{"formula": "R-3c Zr3O(0001) on C2/c Ta2O5(100)", "xc": "r2SCAN+rVV10 with HSE06 band edges", "remark": "this method failed a lab check: a barrier's change between two metals on one substrate", "ΦBn [eV]": 0.16, "ΦBp [eV]": 4.52}
{"formula": "SrWF6", "sg": "Fm-3m", "case": "started as I4/m", "xc": "vdW-DF-cx", "volume [A^3/atom]": 21}
{"formula": "lanthanum diselenide (LaSe2)", "sg": "C2/m", "case": "neutral F(i), 24-atom cell", "xc": "DFT (r2SCAN)", "theoretical maximum bandgap in the neighbourhood of the Fermi energy [eV]": 1.626, "theoretical energy gap between occupied and unoccupied states [eV]": 0.000, "expt.": "LaSe2 (P21/c): band gap = 1.06 eV (film, optical transmission)"}
{"formula": "As2SeS2", "sg": "P21/c", "case": "interstitial S", "xc": "r2SCAN+rVV10 with HSE06 band edges", "charge-state transition level (2+/+) referenced to the VBM [eV]": 0.14, "charge-state transition level (2+/+) under the CBM [eV]": 1.65, "charge-state transition level (+/0) referenced to the VBM [eV]": 0.22, "charge-state transition level (+/0) under the CBM [eV]": 1.57}
{"formula": "CaLaSn", "sg": "P4/nmm", "xc": "DFT (r2SCAN)", "5d-projected electron count per La site in the occupied bands": 2.1, "barycentre of the filled part of the La 5d band referenced to the Fermi energy [eV]": -1.18, "4f-projected electron count per La site in the occupied bands": 0.1, "barycentre of the filled part of the La 4f band referenced to the Fermi energy [eV]": -0.95, "5s-projected electron count per Sn site in the occupied bands": 1.5, "barycentre of the filled part of the Sn 5s band referenced to the Fermi energy [eV]": -6.81}
{"formula": "Y3In2Al4", "sg": "C2/m", "xc": "DFT (r2SCAN)", "closest Al–Al contact distance [Å]": 2.60, "minimum In–Al interatomic distance [Å]": 2.71, "minimum Y–Al interatomic distance [Å]": 3.13}
{"formula": "Cd3BeS4", "sg": "P-43m", "case": "carriers: holes", "xc": "a thermal average over PBEsol's bands (fitted to HSE06's, with spin-orbit coupling)", "conductivity effective mass of holes from the HSE06 band structure [m₀]": 1.549}
{"formula": "AgGa5Te8", "sg": "C2", "xc": "r2SCAN with spin–orbit coupling", "remark": "The undoped crystal's own electrons and holes change the coefficient by 10 μV/K or more up to 10¹⁸ per cm³ at 300 K, up to 10¹⁹ at 600 K and up to 10²⁰ at 900 K, and the second set's often at heavier doping and lower temperature too. Those values, of which some even have their sign reversed, hang on the gap, and on giving electrons and holes the same relaxation time. r2SCAN usually makes a gap too narrow. HSE06 gives these bands a gap of 0.56 eV", "thermoelectric power of the undoped crystal along its least conducting principal axis at room temperature [μV/K]": -197, "thermoelectric power of the undoped crystal along its least conducting principal axis at 600 K [μV/K]": -126, "thermoelectric power of the undoped crystal along its least conducting principal axis at 900 K [μV/K]": -103}